{"formula": "K2SiSe3", "sg": "C2/m", "xc": "r2SCAN+rVV10", "volume [A^3/atom]": 30.1}
{"formula": "Al₃ScN₄", "sg": "Cm, no. 8", "xc": "r²SCAN", "vibrational Helmholtz free energy at 50 K [meV/atom]": 90, "vibrational Helmholtz free energy at 100 K [meV/atom]": 90, "vibrational Helmholtz free energy at 200 K [meV/atom]": 86, "vibrational Helmholtz free energy at 298 K [meV/atom]": 76, "vibrational Helmholtz free energy at 600 K [meV/atom]": 17, "vibrational Helmholtz free energy at 1000 K [meV/atom]": -114}
{"formula": "Al₃Ca₃N₅", "sg": "P1̄, no. 2", "xc": "r²SCAN", "E_hull [meV/atom]": 0.0, "cohesive energy (E_coh) [eV per atom]": 5.12, "crystal density [g/cm^3]": 3.10}
{"formula": "Cu2Al2TeSe3", "sg": "C2", "case": "F on Se's site, site 4c at 0.25 0.26 0.75", "xc": "HSE", "(+/−) level relative to the valence band maximum [eV]": 1.48, "(+/−) level's depth below the conduction band minimum [eV]": 0.61}
{"formula": "CdSbO2Cl", "sg": "P21/m", "xc": "r²SCAN", "computed smallest direct gap [eV]": 2.98, "computed band gap with SOC [eV]": 2.87}
{"formula": "Mg6Cu16Si7-type Ni₁₆Nb₆Ge₇", "xc": "r²SCAN", "resistivity ρ at 300 K [micro-ohm cm]": 96.0}
{"formula": "Zn₃Ca₃Te₂O₁₂ garnet", "xc": "r2SCAN+U, scaled to measurement", "Eem(Mn²⁺) from r²SCAN+U [eV]": 2.25}
{"formula": "chopinite magnesium phosphate", "sg": "P2₁/c, no. 14", "case": "for T = 600 K", "xc": "r²SCAN", "upper cut-off frequency enclosing 50% of the integrated spectral thermal conductivity κ(ω) for 100 nm grains [cm⁻¹]": 100, "upper cut-off frequency enclosing 90% of the integrated spectral thermal conductivity κ(ω) for 100 nm grains [cm⁻¹]": 243}
{"formula": "Ag₂La₂O₂TeSe", "sg": "P4mm, no. 99", "case": "zirconium on the lanthanum site, site 1b, x/a = 0.5, y/b = 0.5, z/c = 0.6", "xc": "r2SCAN with HSE06 band edges", "0–0 transition energy for hole capture starting from charge state 0 [eV]": 1.77, "reorganization energy for hole capture by the q = 0 defect [eV]": 0.33, "⟨ħω⟩ (h⁺ capture, initial q = 0) [meV]": 48, "lower limit on the Huang–Rhys factor for hole capture by a center of charge 0": 6.8, "classical barrier ΔEb for non-radiative hole capture in the 0 charge state [eV]": 1.59, "luminescence band maximum for radiative capture of a hole by the defect with charge 0 [eV]": 1.44}
{"formula": "RhBi₂CaO₆", "sg": "P2₁/c, no. 14", "xc": "r²SCAN", "magnetic polarization J [T]": 0.085, "electron spin polarisation at εF [%]": -96}
{"formula": "Fe₄DyBaO₇", "sg": "P1, no. 1", "xc": "r2SCAN+U and HSE06", "remark": "signs depend on the cell's orientation", "d21 [pC/N]": 3.2, "d22 [pC/N]": -5.6, "d23 [pC/N]": 6.1, "d24 [pC/N]": -25.5, "d25 [pC/N]": -18.6, "d26 [pC/N]": -4.2}
{"formula": "Al₁₀Si₂O₁₉", "sg": "Pm, no. 6", "case": "hole-type charge carriers", "xc": "r2SCAN with spin–orbit coupling", "remark": "The holes are so heavy that they may hop rather than move in bands, which the calculation assumes", "max. power factor/τ (T = 300 K) [×10¹⁰ W/(m K² s)]": 3.0, "max. power factor/τ (T = 600 K) [×10¹⁰ W/(m K² s)]": 4.2, "max. power factor/τ (T = 900 K) [×10¹⁰ W/(m K² s)]": 4.8}
{"formula": "GeCPH6Cl3", "sg": "P1", "xc": "r2SCAN+rVV10 shifted to the HSE06 gap", "static index of refraction (electronic only)": 1.86, "ε_inf": 3.47, "n(589 nm)": 1.92, "Δn(λ → ∞)": 0.075, "Δn at 589 nm": 0.088, "V-number": 21}
{"formula": "ZnFr₄As₂", "sg": "R3̄m, no. 166", "xc": "r2SCAN+rVV10", "heat of formation [eV per atom]": -0.54}
{"formula": "Mg₂TeS", "sg": "P3m1, no. 156", "case": "tellurium vacancy, growth conditions most conducive to defect formation", "xc": "r2SCAN+rVV10 with HSE06 band edges", "remark": "further charges may be stable", "defect formation energy at mid-gap [eV]": 0.93}
{"formula": "Ga₂PdSe₄", "sg": "C2/m, no. 12", "xc": "r2SCAN+rVV10", "magnetization M [μ_B/atom]": 0.00}
{"formula": "PdRhSr₂N", "sg": "P4/mmm, no. 123", "xc": "r²SCAN", "ρλ along the worst axis [×10⁻¹⁶ Ω m²]": 102}
{"formula": "SnMgSe₂", "sg": "P6̄m2, no. 187", "xc": "LDA", "density of states within about 0.2 eV of the Fermi energy [states/eV per atom]": 0.052}
{"formula": "Rh₆CoMn", "sg": "P4/mmm, no. 123", "xc": "r²SCAN", "Fermi-level density of states [per eV per atom]": 1.07}
{"formula": "La₂SiO₅ (lanthanum oxyorthosilicate)", "sg": "P2₁/c, no. 14", "xc": "an estimate of Ce³⁺'s light (PBEsol ΔSCF and a learned potential's force constants)", "predicted Stokes shift ΔS of the Ce³⁺ activator [eV]": 0.11, "estimated spectral width of each of the two luminescence bands of trivalent cerium at 300 K [meV]": 139}
{"formula": "ZnO (zinc oxide)", "case": "indium hopping between interstitial positions, wurtzite, triply positive", "xc": "r²SCAN", "remark": "r2SCAN's barrier changed by +0.34 eV from the smaller supercell to the larger, so it may not be converged in the cell's size; this method missed its lab check", "migration energy barrier Em within the (0 0 1) plane [eV]": 1.35}
{"formula": "InNb₃Ta₂", "sg": "P4/mmm, no. 123", "xc": "r²SCAN", "tantalum electric field gradient (Vzz) [×10²¹ V/m²]": 5.08, "quadrupole asymmetry parameter for tantalum": 0.00, "Ta quadrupolar coupling constant CQ (absolute value) [MHz]": 389, "max. NQR freq. (Ta) [MHz]": 83.4, "indium electric field gradient (Vzz) [×10²¹ V/m²]": -3.82, "quadrupole asymmetry parameter for indium": 0.00}
{"formula": "Ga₄In₉Y₁₁", "sg": "Cmmm, no. 65", "xc": "r²SCAN", "orbital-resolved DOS at EF for Y 4d (eV⁻¹ per Y atom)": 0.50, "orbital-resolved DOS at EF for In 5s (eV⁻¹ per In atom)": 0.014, "orbital-resolved DOS at EF for In 5p (eV⁻¹ per In atom)": 0.19, "orbital-resolved DOS at EF for Ga 4s (eV⁻¹ per Ga atom)": 0.009, "orbital-resolved DOS at EF for Ga 4p (eV⁻¹ per Ga atom)": 0.16}
{"formula": "MgNi2O4", "sg": "I41/a", "xc": "r2SCAN+U", "NV (300 K) [per cm³]": 2.9e+19, "ΔE to next VB (same spin) [eV]": 0.12, "separation of the valence-band edges of the two spin channels [eV]": 1.15}